Calculated properties

wurtzite boron monophosphide (-1% equibiaxial strain in (0001)) was studied in DFT (PBEsol), where its volume equals 11 Å³/atom. In experiments on unstrained BP (F-43m), the volume is 11.68 Å³/atom (diffraction).

Within learned potential, on a structure that it relaxed and DFT didn't, the (100) face of LaPtSi3 (#107) is found to have an adsorption energy of H by a learned potential, which relaxed the structure of -0.12 eV, an adsorption energy of CH3 by a learned potential, which relaxed the structure of 0.36 eV and an adsorption energy of H less that of CH3 by a learned potential, which relaxed the structure of -0.48 eV.